First-principles data

Formula & Space group & System & Functional & Remark & Result & measured \\
\hline
K$_{2}$Y$_{2}$SnS$_{6}$ & C2/m, monoclinic & - & r2SCAN+rVV10 & - & V$_{zz}$ at the Sn nucleus -3.42 ×10²¹ V/m²; EFG asymmetry parameter η at the Sn site 0.28 & - \\
magnesium thioaluminate (MgAl$_{2}$S$_{4}$) & R-3m, rhombohedral & (0001) surface plane, outermost layer S, subsurface Al & r2SCAN+rVV10 & - & calculated electronic band gap of the surface 2.45 eV & - \\
Ta$_{5}$Se$_{2}$ & I4/mmm, tetragonal & - & r2SCAN+rVV10 & - & ΔE$_{f}$ -0.5 eV/atom & - \\
Na4IrSbO6 & No. 5 & - & r2SCAN & - & occupation n_5d per Ir atom 7.2; mean energy of the filled iridium 5d states measured from the valence band edge -2.06 eV; occupation n_5s per Sb atom 0.8; mean energy of the filled antimony 5s states measured from the valence band edge -9.11 eV; occupation n_5p per Sb atom 1.1; mean energy of the filled antimony 5p states measured from the valence band edge -6.13 eV & - \\
AlAs$_{0.875}$P$_{0.125}$/In$_{0.4375}$Al$_{0.5625}$P heterostructure, pseudomorphic on GaAs(001) & - & - & HSE06+SOC & - & ΔE$_{v}$ (AlAs$_{0.875}$P$_{0.125}$ relative to In$_{0.4375}$Al$_{0.5625}$P) 0.200 eV; calculated band gap E$_{g}$ of AlAs$_{0.875}$P$_{0.125}$ 1.974 eV; calculated band gap E$_{g}$ of In$_{0.4375}$Al$_{0.5625}$P 2.177 eV & - \\
BaPdF4 & Fddd & - & HSE06 & - & calculated direct band gap 3.63 eV; calculated band gap with SOC 3.46 eV & - \\
La2CdO2 & I4/mmm & - & vdW-DF3-opt1 & - & lowest zone-centre optic mode frequency (negative when imaginary) 68.47 cm-1 & - \\
Ir$_{8}$Pd & I4/mmm, tetragonal & - & PBEsol & - & lowest zone-centre optic mode frequency (negative when imaginary) 119.7 cm-1 & - \\
Rb$_{3}$K$_{2}$BaBr$_{6}$ & C2/m, monoclinic & - & r2SCAN+rVV10 & - & volume per atom 38 A^3/atom & - \\
EuO(NO$_{3}$) & Aem2, orthorhombic & - & r2SCAN+rVV10 & - & Eu atomic magnetic moment μ(Eu) 5.96 Bohr magnetons & - \\
Na$_{3}$Ba$_{2}$SrBiSb$_{2}$ & Amm2, orthorhombic & - & r2SCAN+rVV10 & - & magnitude of the Sr quadrupole coupling constant 36.8 MHz; maximum strontium nuclear quadrupole resonance (NQR) frequency 6.13 MHz; V$_{zz}$ at the Bi nucleus -10.6 ×10²¹ V/m²; EFG asymmetry parameter η at the Bi site 0.21; magnitude of the Bi quadrupole coupling constant 108 MHz; maximum bismuth nuclear quadrupole resonance (NQR) frequency 17.9 MHz & - \\
MgSb$_{2}$H$_{2}$F$_{14}$ & Pnma, orthorhombic & - & HSE06 & - & calculated electronic band gap 7.3 eV & - \\
SiSeS & Ima2 & - & r2SCAN+rVV10 & - & bandgap pressure coefficient α$_{P}$ -234 meV/GPa; calculated volumetric deformation potential of the energy gap 2.64 eV; calculated volume deformation potential of the minimum direct band gap 1.44 eV; bulk modulus 11.3 GPa & - \\
rock-salt gadolinium antimonide (100)/orthorhombic germanium monosulfide (100) interface & - & - & r2SCAN+rVV10 & - & closest atomic contact across the interface 2.82 angstrom; interface dipole barrier -0.24 eV & - \\
Sc$_{5}$Ni$_{6}$Al & Immm, orthorhombic & - & r2SCAN & - & volume per atom 15 A^3/atom & - \\
Y2CrO6 & I-42m & - & r2SCAN+U & without LO-TO splitting & maximum zone-center phonon frequency (no LO-TO splitting) 980 cm-1 & - \\
chalcopyrite magnesium silicon nitride & I-42d, tetragonal & P = 20 GPa & TASK & - & calculated E$_{g}$ (direct) 5.102 eV & MgSiN2 (Pna21): smallest direct gap = 6.35 eV (film, optical transmittance) \\
Ba$_{5}$Sb$_{2}$P$_{2}$ & Cc, monoclinic & - & PET-OMAD-S (machine-learned potential) & - & transverse elastic wave velocity in the polycrystal 1.653 km/s; Debye temperature from elastic wave velocities 167.5 K & - \\
Hf$_{3}$TaSe$_{8}$ & P2/m, monoclinic & sheet, 2L & HSE06+D3(BJ) & - & vacuum work function 5.0 eV & - \\
Ca2YAgSe4 & P2/m & - & r2SCAN+rVV10 & - & maximum phonon frequency 272 cm-1; highest long-wavelength LO phonon frequency ω$_{LO}$ 272 cm-1; mean phonon frequency 132 cm-1; Debye temperature from the mean lattice vibrational frequency 253 K; largest phonon DOS gap 0 cm-1; zero-point energy (ZPE) 24.5 meV atom⁻¹ & - \\
Hf$_{4}$BSe$_{5}$ & C2/m, monoclinic & - & r2SCAN & - & interband ε$_{2}$ at 0.5 eV 2.7; interband ε$_{2}$ at 0.75 eV 0.89; interband ε$_{2}$ at 1 eV 1.4; interband ε$_{2}$ at 1.25 eV 3.0; interband ε$_{2}$ at 1.5 eV 10; interband ε$_{2}$ at 2 eV 10 & - \\
rock-salt MnO & Fm-3m & - & PBE+U & - & spin moment of manganese 4.27 Bohr magnetons & ordered moment = 4.58 μB (for Mn) \\
Cu2ZnSe3 & Cc & - & r2SCAN & - & volume per atom 21 A^3/atom & - \\
Y$_{2}$ZnGa$_{8}$ & P4/mmm, tetragonal & - & r2SCAN & - & density of states at the Fermi energy 0.33 per eV per atom & - \\